Calculated properties

Task: estimate the r2SCAN result for MgNi5As2 (Immm).
Answer: volume 13 Å³ per atom

Task: estimate the EAM (force field) result for FePd5 (P-62m).
Answer: volume 14 Å³ per atom

Q: What does r2SCAN give for ordered Rb2Mg0.5Cd0.5Sn (C2/m)?
A: The volume is 43 Å³ per atom.

Q: What does r2SCAN give for YAuGa (P63/mmc)?
A: The volume is 21 Å³ per atom.

Q: What does r2SCAN+rVV10 give for RbAgCl4 (C2/c)?
A: The volume is 28 Å³ per atom.

Task: estimate the LDA result for ScFeC2 (Amm2) (-0.8% (001) biaxial strain).
Answer: volume 10 Å³ per atom

Q: What does r2SCAN give for AgZn2GaO4 (I-42m)?
A: The volume is 13 Å³ per atom.

Task: estimate the r2SCAN result for Pd8PtGe2 (C2/m).
Answer: volume 15 Å³ per atom

Q: What does r2SCAN+U+rVV10 give for CsW3Cl9 (P-3)?
A: The volume is 25 Å³ per atom.

Q: What does r2SCAN+U give for LiNiAsO4 (Imma)?
A: The volume is 10 Å³ per atom.

Task: estimate the r2SCAN result for TaRh6Sb (I4/mmm).
Answer: volume 15 Å³ per atom

Task: estimate the rev-vdW-DF2 result for TeS2 (R-3m) (+1.2% uniaxial deformation along [11-20]).
Answer: volume 25 Å³ per atom

Q: What does LDA give for TaMn2 (P63/mmc)?
A: The volume is 12 Å³ per atom.
Experiment gives it a volume of 13.26 Å³/atom (diffraction).

Task: estimate the PBEsol result for Sc3Se2S (Immm).
Answer: volume 19 Å³ per atom

Q: What does PET-OMat-S (machine-learned potential) give for CoNi3Sn2 (P-3m1) (-1.2% (0001) biaxial strain)?
A: The volume is 14 Å³ per atom.

Q: What does r2SCAN give for Mg2IrZn (Pmmn)?
A: The volume is 16 Å³ per atom.

Q: What does PBEsol give for SrAg2Se2 (P-3m1)?
A: The volume is 24 Å³ per atom.

Task: estimate the BLYP result for ordered Sc0.5Al0.25Ga0.25N (C2/m) (-1.2% (001) biaxial strain).
Answer: volume 11 Å³ per atom

Task: estimate the r2SCAN result for Ba2Bi3 (Immm).
Answer: volume 39 Å³ per atom
Measurements on it find a volume of 38.43 Å³/atom (293 K, diffraction).

Task: estimate the r2SCAN+rVV10 result for La5CSe4 (I4).
Answer: volume 27 Å³ per atom

Q: What does r2SCAN give for fluorite-type PtGa2 (Fm-3m)?
A: The volume is 17 Å³ per atom.
When it is measured, the volume is 17.21 Å³/atom (diffraction).

Q: What does PBEsol give for TaMo2C3 (P-6m2)?
A: The volume is 11 Å³ per atom.

Task: estimate the PBEsol result for Cu3SbTe4 (C2/m).
Answer: volume 23 Å³ per atom

Q: What does r2SCAN give for Cu2HgSiTe4 (Pmn21)?
A: The volume is 28 Å³ per atom.

Q: What does r2SCAN give for LaFe3Al9 (C2/m)?
A: The volume is 16 Å³ per atom.

Q: What does r2SCAN+rVV10 give for Ba2ScInSe5 (Cmc21)?
A: The volume is 29 Å³ per atom.

Task: estimate the r2SCAN+rVV10 result for Ca2Bi4Sb (I4/mmm).
Answer: volume 32 Å³ per atom

Q: What does vdW-DF2 give for Sr2HfRuO6 (C2/m) (at a pressure of 10 GPa)?
A: The volume is 13 Å³ per atom.

Q: What does LDA give for MgNiCuZn (F-43m) (at a pressure of 10 GPa)?
A: The volume is 12 Å³ per atom.

Q: What does PBEsol give for NaGaO2 (R-3m)?
A: The volume is 12 Å³ per atom.
Measurements on NaGaO2 (Pna21) find a volume of 13.12 Å³/atom (diffraction).

Q: What does r2SCAN give for Ca3Si8P14 (P21/c)?
A: The volume is 21 Å³ per atom.

Task: estimate the r2SCAN result for Al2TiO5 (Pnnm) (at a pressure of 5 GPa).
Answer: volume 11 Å³ per atom